Simulation summary

We ran DFT (PBEsol) on Au$_2$HgGeTe$_4$ [I-42m, no. 121] (+1% uniaxial strain along [100], other dimensions held) (remark: without LO-TO splitting) and found that its maximum zone-center phonon frequency (no LO-TO splitting) is 198 cm-1.
We ran DFT (PBEsol) on Nb2WMo3 [Cmm2] (remark: without LO-TO splitting) and found that its maximum zone-center phonon frequency (no LO-TO splitting) is 258 cm-1.
When Ga [R-3m, no. 166] is calculated with DFT (PBEsol) (remark: without LO-TO splitting), the maximum zone-center phonon frequency (no LO-TO splitting) is 276 cm-1. Experimentally, Ga (Cmce) has a highest zone-centre phonon of 246 cm⁻¹ (Raman scattering).
When ordered Sn$_{0.125}$Ge$_{0.125}$Si$_{0.75}$ [P-42m, no. 111] is calculated with PET-OMAD-S (machine-learned potential) (remark: without LO-TO splitting), the maximum zone-center phonon frequency (no LO-TO splitting) is 466 cm-1.